Simulation summary

crystal  space group  system  functional  remark  result  expt.
TiPtSi  No. 62  -  DFT (r2SCAN)  -  coefficient of thermal expansion (CTE) in the a direction at room temperature 7.2 ×10⁻⁶ K⁻¹; thermal expansion coefficient along the b axis at room temperature 10.4 ×10⁻⁶ K⁻¹; linear thermal expansion coefficient along the c axis at room temperature 7.4 ×10⁻⁶ K⁻¹  -
BaGd2Sc2O7  No. 136  -  DFT (r2SCAN)  -  barium phonon band centre 102 cm⁻¹; gadolinium phonon band centre 133 cm⁻¹; scandium phonon band centre 307 cm⁻¹; oxygen phonon band centre 377 cm⁻¹  -
YIrSn3  No. 107  -  DFT (r2SCAN)  -  Y 4d partial density of states at the Fermi level per eV per Y atom 0.33; Ir 5d partial density of states at the Fermi level per eV per Ir atom 0.27; Sn 5s partial density of states at the Fermi level per eV per Sn atom 0.040; Sn 5p partial density of states at the Fermi level per eV per Sn atom 0.18  -
Cd5Zn5S8Te2  P1  Sb substituting for Cd (site 5 of 5), 1 in 10  MACE-MPA-0 (machine-learned potential)  -  substitutional energy 2.0 eV  -
C15H12ClF2N3O3  No. 2  -  hybrid DFT (HSE06)  -  computed E_g (direct) 2.45 eV; computed energy gap including spin-orbit interaction 2.42 eV  -
FeGa3O6  No. 187  -  PBE0  -  computed band gap E_g 3.9 eV  Ga1.5Fe0.5O3 (alloy, C2/m): band gap 2.78 eV (film, doped, optical transmission)
Ba2La2NiTe2O12  No. 148  -  r2SCAN+U  -  magnetic moment 0.0 μ_B/atom  -
Ba2CaPaO6  No. 14  -  DFT (r2SCAN)  -  magnitude of the O spin magnetic moment with spin-orbit coupling 0.07 μ_B; spin contribution to the total magnetic moment with SOC 0.45 μB per formula unit  -
Cd5TeS4  No. 119  -  r2SCAN and r2SCAN+rVV10  signs depend on the cell's orientation  Pockels tensor component r51 3.13 pm/V; Pockels tensor component r13 2.99 pm/V  -
Ca2AuZn4Ge3  P-4m2  -  DFT (r2SCAN)  -  interband imaginary permittivity ε″ at 3 eV 21; interband imaginary permittivity ε″ at 5 eV 6.9  -
La2Rh4Bi3Sb  No. 115  -  DFT (r2SCAN)  -  mean Bader basin volume V_Bader of La 23.6 Å3; mean Bader basin volume V_Bader of Rh 21.8 Å3; mean Bader basin volume V_Bader of Bi 24.7 Å3; mean Bader basin volume V_Bader of Sb 23.3 Å3  -
Sc8RhGa2  No. 12  -  DFT (r2SCAN)  -  elastic stiffness C44 48.2 GPa; elastic stiffness C55 25.3 GPa; elastic stiffness C66 48.5 GPa; elastic stiffness C15 -3.6 GPa; elastic stiffness C25 -0.4 GPa; elastic stiffness C35 9.3 GPa  -
Gd7Ti8O26  No. 1  -  r2SCAN+U  -  B/G 1.88; longitudinal speed of sound 6.06 km s⁻¹; shear-wave speed c_s 3.38 km s⁻¹; mean sound speed 3.77 km s⁻¹; θ_Debye 476 K; minimum lattice contribution to the thermal conductivity 1.3 W/(m·K)  -
Mg2SiO4  No. 36  -  DFT (r2SCAN)  -  1D u_rms(Mg) at 298 K 0.075 angstrom; 1D u_rms(Si) at 298 K 0.056 angstrom; 1D u_rms(O) at 298 K 0.063 angstrom  -
Cs3Ag2Br2Cl3  No. 139  -  r2SCAN+rVV10  -  basal-plane hole effective mass 0.67 m0  -
AuSn(10-11) (P63/mmc) grown on CdCN2(11-20) (R-3m)  -  -  r2SCAN+rVV10  -  minimum distance across the interface d_min 2.24 angstrom; potential step due to the interface dipole 0.48 eV  -